AgCdCl<sub>3</sub> (#12)
functional: r2SCAN+rVV10 shifted to the HSE06 gap
onset of direct absorption at 1 per μm: 3.68 eV
calculated onset above band gap: 0.25 eV
onset of direct absorption at 10 per μm: 5.23 eV
direct absorption at 589 nm: 0.00 per μm
efficiency of an ideal solar cell 0.5 μm thick by direct absorption: 0.7 %

Zr2CoSi2 (C2/m), -1% uniaxial strain along [100]
functional: PBEsol
lowest optical phonon at the zone centre (negative if imaginary): 117.9 cm⁻¹

Ba<sub>2</sub>BiSb<sub>2</sub> (#71)
functional: r2SCAN+rVV10
magnetic moment: 0.0 μB per atom

Hf<sub>3</sub>CSb (#63)
functional: r2SCAN
wavelength (dip in reflectance): 390 nm
reflectance (dip in reflectance): 38 %

LiGeSe2 (P-1), Sb on Se's site, site 2i at 0.29 0.78 0.4
functional: HSE06
remark: further charges may be stable
transition level above valence band (0/-1): 1.10 eV
transition level below conduction band (0/-1): 0.96 eV

Cd(0001) on SrO-ended SrTiO3(001) (cubic perovskite structure)
functional: r2SCAN+rVV10
spacing: 2.90 Å

bridgmanite (MgSiO<sub>3</sub>), Vac<sub>O</sub>, site 8d at 0.2 0.55 0.7
functional: DD-RSH-CAM
transition level above valence band (+2/+1): 5.46 eV
transition level below conduction band (+2/+1): 4.42 eV
transition level above valence band (+1/0): 5.64 eV
transition level below conduction band (+1/0): 4.23 eV
transition level above valence band (0/-1): 8.01 eV
transition level below conduction band (0/-1): 1.86 eV

Cs<sub>2</sub>Cu<sub>2</sub>P<sub>6</sub>O<sub>18</sub>·8H<sub>2</sub>O (#2)
functional: r2SCAN+U
volume: 11 Å³ per atom
experiment: volume = 11.66 Å³/atom (diffraction)

C15H11N3O4S (P21)
functional: r2SCAN+rVV10
nearest neighbours (H–N): 1.02 Å
nearest neighbours (C–H): 1.08 Å
nearest neighbours (O–N): 1.23 Å
nearest neighbours (C–N): 1.32 Å
nearest neighbours (C–C): 1.37 Å
nearest neighbours (O–S): 1.43 Å

La<sub>2</sub>RhAu (#38)
functional: r2SCAN
calculated band gap with spin-orbit coupling: 0.00 eV

Mg<sub>3</sub>Au<sub>2</sub>Ga<sub>3</sub> (#63)
functional: r2SCAN
mean Bader charge (Mg): 1.59 e
mean Bader charge (Au): -1.82 e
mean Bader charge (Ga): -0.37 e

YHfAl4 (F-43m)
functional: r2SCAN
colour CIELAB (L*): 83
colour CIELAB (a*): -2
colour CIELAB (b*): 3
colour CIELAB (C*): 3